Computed values

MnCo2Ir [P4/mmm]
functional: r2SCAN meta-GGA
volume per atom: 12.4 A^3/atom

Mn2Ni3Pt2 [C2/m]
functional: r2SCAN meta-GGA
volume per atom: 12.9 A^3/atom

CsPbBr3 [I4/mcm]
functional: r2SCAN meta-GGA
volume per atom: 40.7 A^3/atom
experimental value: CsPbBr3 (Pnma): volume 39.83 Å³/atom (diffraction)

BiFe(BO3)2 [R-3]
functional: r²SCAN+U
volume per atom: 10.8 A^3/atom

Ba2TlP2 [Cmc21]
functional: DFT (PBEsol)
volume per atom: 31.4 A^3/atom

Sn3PbTe4 [Pm-3m], at 3 GPa
functional: PET-OMat-S (machine-learned potential)
volume per atom: 31.4 A^3/atom

Be4Ni3Al5O16 [C2/m]
functional: HSE06 hybrid DFT
volume per atom: 8.2 A^3/atom

SrWPO2 [P4/mmm], at 4 GPa
functional: MS2
volume per atom: 15.3 A^3/atom